DFT results

DFT-r2SCAN gives CsRh₂PbBi [P4/nmm] a heat of formation of -0.24 eV per atom.
DFT-PBE gives Tl₄SiS₄ [F-43m] a magnetic moment of 0.00 μB/atom.
DFT-HSE06 gives RbAl₂AsO₆ [P-31m] a calculated Eg of 5.88 eV.
r2SCAN+rVV10 predicts that Cr2Se2IBr [Pmmm] has a ρ of 5.27 g/cm3 and an energy of cohesion of 3.46 eV per atom.
r2SCAN+rVV10 predicts that Ti4C3N [Pm-3m] has an atomic volume of 9.9 A^3/atom.
DFT-r2SCAN gives SrAu₂Ga₅ [P4mm] a magnetic moment of 0.00 μB/atom.
r2SCAN+rVV10 gives TlCl [I41/amd] a shear modulus G of 5 GPa and a Young's modulus E of 13 GPa. As measured, TlCl (Pm-3m) has a shear modulus of 9.2 GPa and a Young's modulus of 24 GPa.
DFT-r2SCAN gives AgCuSe [P4/nmm] a ρ of 7.90 g/cm3, a ΔE vs. competing phases of 52 meV per atom, an energy of cohesion of 3.20 eV per atom and a total density of states (TDOS) at EF of 0.07 per eV per atom. Experiment gives it a density of 7.91 g/cm³ (tetragonal).
r2SCAN+U gives CaMn₂O₅ [C2/m] an atomic volume of 10.7 A^3/atom.
PET-MAD-S 1.6 (machine-learned potential) predicts that CaGaSiH [P3m1] has an atomic volume of 17.0 A^3/atom. Measurements on CaGaSiH (P3m1) find a volume of 17.26 Å³/atom (diffraction).
PW91 gives Zr2AlN [P63/mmc] (remark: doubtful: it includes the strain energy of another functional's geometry) a heat of formation of -1.14 eV per atom.
DFT-PBE gives LaRhSi₃ [I4mm] a heat of formation of -0.82 eV per atom.
r2SCAN+rVV10 predicts that LuTe₂ [Immm] has a smallest eigenvalue of the plasma frequency tensor of 0.94 eV, a solar absorptivity of a planar surface of 59 %, a −Re(ε)/Im(ε) at a wavelength of 633 nm of 0.00, a reflectance at 633 nm of 40 %, a visible light transmission (VLT) at 10 nm film thickness of 68 % and a polarization contrast in reflectance at 633 nm of 42 points.
MACE-MPA-0 (machine-learned potential) gives ZrNbC2 [P-3m1] a lowest optical phonon frequency at Γ (imaginary shown as negative) of -85.13 1/cm.
DFT-PBEsol gives chalcopyrite-type NaPN₂ (+1.5% (001) biaxial strain) a lowest optical phonon frequency at Γ (imaginary shown as negative) of 146.1 1/cm, an isotropic average of the lattice thermal conductivity tensor at 300 K of 14.71 W/(m K), a 300 K lattice thermal conductivity (LTC) transverse to the c axis of 15.84 W/(m K), a κph ∥ c at 300 K of 12.45 W/(m K) and an isotropic average of the lattice thermal conductivity tensor at 300 K in the absence of isotopic disorder of 14.71 W/(m K).
r2SCAN+U predicts that Fe₂Mo₂O₉ [R-3] has a ρ of 2.67 g/cm3.
DFT-r2SCAN predicts that ε-HfH₂ [I4/mmm] (+0.8% (001) biaxial strain) has a density of states within about 0.2 eV of the Fermi energy of 0.155 states/eV per atom, an avg. Fermi velocity vF of 5.385 10⁵ m/s, a Drude ħω_p (rms average over x, y and z) of 4.108 eV, a free-carrier plasma energy in the ab plane of 4.109 eV, a ħω_p,c of 4.105 eV and a product of resistivity and electron mean free path, averaged over directions of 19.25 10⁻¹⁶ Ω m².
optB86b-vdW predicts that Ca₂BrF₂ [P4mm] has a ρ of 3.22 g/cm3, a ΔE vs. competing phases of 43 meV per atom and a total density of states (TDOS) at EF of 0.13 per eV per atom.
DFT-r2SCAN gives ErWSi₃ [P6₃/mmc] a ρ of 8.40 g/cm3 and a total density of states (TDOS) at EF of 0.205 per eV per atom.
DFT-HSE06 gives K2CdSiS4 [Pmmn] a heat of formation of -1.07 eV per atom.
GLLB-SC predicts that WPdP₈ [P-31c] has a band gap calculated with the GLLB-SC functional of 0.00 eV.
LAK predicts that CoPd₂NiGe₄ [Pm] (ε = +1.5% along [001], all other strain components zero) has a density of states within about 0.2 eV of the Fermi energy of 0.282 states/eV per atom.
phonons alone in PBEsol, at 300 K gives Sc₄N₃S [R-3m] an electron mean free path λ (300 K) of 15.9 nm.
DFT-r2SCAN predicts that Fe₂B₇ [C2/m] (remark: the magnetic order is undecided) has a magnetic moment of 0.12 μB/atom.
DFT-r2SCAN gives SmScO3 [Pnma] a heat of formation of -3.83 eV per atom.
DFT-r2SCAN gives KIrO₃ [Pm-3m] a maximum local magnetic moment of 0.77 Bohr magnetons, a magnetization of 0.37 T, a magnitude of the spin polarization at the Fermi level of 3 % and an energy by which FM order is favored over the best competing order of 51 meV per magnetic atom.
DFT-PBE predicts that ZrTaC2 [P2/m] has an atomic volume of 12.0 A^3/atom.
optB86b-vdW predicts that PbCaTi₂O₆ [R3m] has a calculated smallest direct gap of 2.485 eV.
VASP (PBEsol with hybrid band edges) predicts that CuInSe₂ with 10^19 magnesium dopant atoms per cubic centimetre, synthesized at 850 °C with the anion share set to 1 and the copper share to 1 has a log₁₀(compensating charge density/cm⁻³) of 20.71 and a supersaturation in energy terms of -0.587 eV.
DFT-r2SCAN gives CsBiO₂ [Pma2] a clamped-ion permittivity ε∞ computed with the r2SCAN functional of 3.77.
DFT-r2SCAN predicts that TlU2O6 [Cmme] has a maximum local magnetic moment of 0.86 Bohr magnetons and a magnetization of 0.08 T.
DFT-r2SCAN predicts that RbNa₃Mg₄F₁₂ [Im-3] (remark: without LO-TO splitting) has a top zone-centre optical mode of 470 1/cm.